PBEsol predicts that AlNaSe2 (C2/c) has an average volume per atom of 24 A^3/atom. In the lab, Zn3As2O8 (P21/c) shows a volume of 11.87 Å³/atom (diffraction). r²SCAN+rVV10 predicts that Zn3As2O8 (P21/c) has an average volume per atom of 12 A^3/atom. When AlCaLiF6 (P-31c) is measured, the volume is 11.57 Å³/atom (diffraction). PBEsol gives colquiriite AlCaLiF6 an average volume per atom of 12 A^3/atom. rev-vdW-DF2 gives NbMoSe4 (R3m) (at 8 GPa) an average volume per atom of 19 A^3/atom. PET-OMat-S (machine-learned potential) gives LaNiGe (P-6m2) an average volume per atom of 21 A^3/atom. MACE-MPA-0 (machine-learned potential) gives AlZn2Sr2 (Immm) an average volume per atom of 27 A^3/atom. HISS gives Ir3RuSr8 (Pm-3m) an average volume per atom of 32 A^3/atom. PET-MAD-S 1.6 (machine-learned potential) gives ZnCd4MgTe6 (P3m1) an average volume per atom of 34 A^3/atom. r2SCAN gives Sn2Au2Sr (P4/nmm) an average volume per atom of 25 A^3/atom. r²SCANh gives Tm2CdS4 (Fd-3m) an average volume per atom of 24 A^3/atom. r2SCAN gives W3VNb4 (Pmmm) an average volume per atom of 17 A^3/atom. r2SCAN predicts that Ti2Zr3Ge3 (P63/mcm) has an average volume per atom of 18 A^3/atom. r2SCAN gives V5Sc3N (P4/mmm) an average volume per atom of 16 A^3/atom. r2SCAN predicts that CrTiB4 (P6/mmm) has an average volume per atom of 8 A^3/atom. Experiment gives Sr2Pb (Pnma) a volume of 38.47 Å³/atom (diffraction). PET-OMAD-S (machine-learned potential) gives Sr2Pb (Fm-3m) an average volume per atom of 43 A^3/atom. r2SCAN predicts that CuPd14Hf (P4/mmm) has an average volume per atom of 15 A^3/atom. PBEsol gives ordered Cd0.5Hg0.5S (C2) (+1.2% equibiaxial strain in (010)) an average volume per atom of 22 A^3/atom. r²SCAN+rVV10 predicts that K2U3SnS8 (R3m) has an average volume per atom of 31 A^3/atom. PET-MAD-S 1.6 (machine-learned potential) predicts that Au3Pt2 (R-3m) (at a pressure of 8 GPa) has an average volume per atom of 16 A^3/atom. HSEsol gives MgCdZn2S4 (Cm) an average volume per atom of 21 A^3/atom. PBEsol gives In2Hf3C2 (P-3m1) an average volume per atom of 17 A^3/atom. r²SCAN+D4 predicts that CuPS4 (P-1) has an average volume per atom of 24 A^3/atom. r²SCAN+rVV10 predicts that Mn3TlS6 (P-3m1) has an average volume per atom of 19 A^3/atom. r2SCAN predicts that BaTiNb2O8 (C2/m) has an average volume per atom of 17 A^3/atom.